Calculated properties

When AgFe₅O₈ [P4₃32] is calculated with r2SCAN+U, the largest atomic moment is 3.92 μB, the magnetisation is 0.38 T and the lead of parallel spins over the best other order is -240 meV per magnetic atom.

When the (20-1) surface of Ca2WO5 [C2] (ending in Ca over O) is calculated with DFT (r2SCAN), the surface energy is 0.83 J/m².

When a PtSTe/GeSe van der Waals heterostructure is calculated with r2SCAN+rVV10 with HSE06 band edges (remark: this method failed a lab check: barrier for holes), the hole barrier from the lower sheet into the upper is 0.0208 eV.

We ran DFT (r2SCAN) on LaMgNiSn2 [P4/nmm] and found that its electrons per atom (filled shells, Sn 5s) is 1.4, its band centre from the Fermi level (filled shells, Sn 5s) is -7.64 eV, its electrons per atom (filled shells, Sn 5p) is 3.2 and its band centre from the Fermi level (filled shells, Sn 5p) is -2.62 eV.

When a N dopant on an O site in Al₂O₃ [Pbcn] (8d (0.15, 0.39, 0.4), at the defect's most favourable chemical potentials) is calculated with r2SCAN with HSE06 band edges, the formation energy with Fermi level at valence band top (charge +3) is -0.38 eV, the formation energy with Fermi level at valence band top (charge +1) is 1.55 eV, the formation energy with Fermi level at valence band top (charge 0) is 3.21 eV and the formation energy with Fermi level at valence band top (charge -1) is 6.17 eV.

We ran r2SCAN+rVV10 and r2SCAN on AsSF [P2₁/m] and found that its hole Frohlich coupling is 1.66, its hole polaron binding is 68 meV, its hole polaron mass is 1.9 m_e and its mean longitudinal polar phonon is 37 meV.

We ran DFT (r2SCAN) on PbSiO₄ [I4̄] and found that its density is 4.63 g/cm³, its energy above competing phases is 223 meV/atom and its cohesive energy is 4.91 eV/atom.

We ran r2SCAN+rVV10 on Rb₂K₂BeP₂ [R3̄m] and found that its energy above hull is 1 meV/atom, its cohesive energy is 2.57 eV/atom and its density is 2.26 g/cm³.

Experimentally, NdScO3 (Pnma) has a band gap of 5.52 eV (film, ellipsometry). We ran DFT (r2SCAN) on perovskite NdScO₃ (remark: 4f levels left out) and found that its theoretical band gap is 4.92 eV.

When KNbS₂ [P6₃/mmc] is calculated with r2SCAN+rVV10, the bulk modulus is 81 GPa.

When CsRbPb₂STe₂ [Cm] (+1.8% shear, axes [001] and [010]) is calculated with DFT (r2SCAN), the lowest optical phonon at the zone centre (negative if imaginary) is 19.91 cm⁻¹, the mean electronic relative permittivity is 6.102 and the long-wavelength refractive index (mean over directions) is 2.470.

When Zr₅Ge₂Bi₂ [Cmce] is calculated with DFT (r2SCAN), the states at the Fermi level per eV per atom of its element (Zr 4d) is 0.92, the states at the Fermi level per eV per atom of its element (Ge 4s) is 0.014, the states at the Fermi level per eV per atom of its element (Ge 4p) is 0.13, the states at the Fermi level per eV per atom of its element (Bi 6s) is 0.013 and the states at the Fermi level per eV per atom of its element (Bi 6p) is 0.15.

When a (010)-oriented surface of ZnSbO₃F [Immm] is calculated with r2SCAN+rVV10, the surface semilocal electron affinity is 6.49 eV and the surface semilocal ionisation energy is 8.33 eV.

We ran r2SCAN with HSE06 band edges on DyMoO₄Cl [C2/m] (remark: only lower bounds) and found that its p type limit above valence band is 0.83 eV.

In the lab, Li2SrSiS4 (I-42m) shows a density of 2.661 g/cm³ (tetragonal, X-ray density). When Li₂SrSiS₄ [I4̄2m] is calculated with DFT (r2SCAN), the density is 2.61 g/cm³, the energy above competing phases is -25 meV/atom and the cohesive energy is 4.26 eV/atom.

When a ScB₁₂(100)/AlGa₃N₄(010) [wurtzite (11-20)] junction is calculated with r2SCAN+rVV10 (remark: this method failed a lab check: work of separation), the work of separation is 3.16 J/m².

When Pd₃Pt₁₂Cu [P4/mmm] is calculated with DFT (r2SCAN), the states at the Fermi level per eV per atom of its element (Pd 4d) is 1.60, the states at the Fermi level per eV per atom of its element (Pt 5d) is 1.38 and the states at the Fermi level per eV per atom of its element (Cu 3d) is 0.29.

When CuAuGa₂O₄ [P6̄m2] (absolute temperature 300 K) is calculated with DFT (r2SCAN), the frequency below which heat is carried in 100 nm grains (50%) is 108 cm-1 and the frequency below which heat is carried in 100 nm grains (90%) is 276 cm-1.

When Hf3Zr3FeAl2 [P-62m] is calculated with DFT (r2SCAN), the field gradient Vzz (Hf) is 3.55 ×10²¹ V/m², the field gradient's asymmetry (Hf) is 0.91, the quadrupole coupling size (Hf) is 289 MHz, the highest NQR line (Hf) is 56.5 MHz, the field gradient Vzz (Zr) is -8.78 ×10²¹ V/m² and the field gradient's asymmetry (Zr) is 0.36.

We ran DFT (r2SCAN) on LiTaO₃ [P4mm] and found that its mean electron mass is 0.51 electron masses.

We ran DFT (r2SCAN) on La₃Pt₃Al₈ [C2/m] and found that its reflectance (450 nm) is 55 %, its reflectance (550 nm) is 55 %, its reflectance (633 nm) is 57 % and its reflectance (650 nm) is 57 %.

In experiments on unstrained NiAl (CsCl structure, Pm-3m), the band gap is 0 eV (metallic, no gap). We ran hybrid DFT (HSE06) on NiAl [Amm2] (fixed AgAl cell) and found that its theoretical band gap is 0.00 eV.

When Ca₂AgGe [P4/mmm] is calculated with DFT (r2SCAN), the electrons per atom (filled shells, Ag 4d) is 9.9, the band centre from the Fermi level (filled shells, Ag 4d) is -4.98 eV, the electrons per atom (filled shells, Ge 4s) is 1.8, the band centre from the Fermi level (filled shells, Ge 4s) is -8.03 eV, the electrons per atom (filled shells, Ge 4p) is 3.7 and the band centre from the Fermi level (filled shells, Ge 4p) is -1.80 eV.

We ran DFT (r2SCAN) on V₇Al [Cmmm] and found that its magnetisation is 0.089 T and its spin polarisation at Fermi level is -11 %.

We ran DFT (r2SCAN) on LaPtInGa₂ [P4/nmm] and found that its states at the Fermi level is 0.38 per eV per atom.

When Sr₂GaZrS₅ [Cmc2₁] is calculated with DFT (r2SCAN), the net moment is 0.00 μB per atom.

We ran DFT (r2SCAN) on Zn₃(PO₄)₂·H₂O [P2₁/c] and found that its nearest neighbours (H–O) is 0.98 Å, its nearest neighbours (P–O) is 1.51 Å and its nearest neighbours (Zn–O) is 1.88 Å.

When Li₁₃Cu₄MgAl₁₅Se₇S₂₅ [P1] is calculated with hybrid DFT (HSE06), the theoretical band gap is 4.04 eV.

When a (310)-oriented surface of Ti₂NbSi [P4₂/n] is calculated with DFT-PBEsol, the surface energy is 2.40 J/m².

When AgCuCo2F8 [Cmmm] is calculated with hybrid DFT (HSE06), the sizes of the largest moments within atomic spheres (Co) is 2.69 μB, the sizes of the largest moments within atomic spheres (Cu) is 0.83 μB, the sizes of the largest moments within atomic spheres (Ag) is 0.57 μB and the sizes of the largest moments within atomic spheres (F) is 0.14 μB.

We ran DFT (r2SCAN) on MgZnPbVO₆ [R3] and found that its energy of formation is -2.03 eV per atom.

We ran r2SCAN+rVV10 on SnVSe4 [C2/m] and found that its mean Bader charge (Sn) is 1.31 e, its mean Bader charge (V) is 1.44 e and its mean Bader charge (Se) is -0.69 e.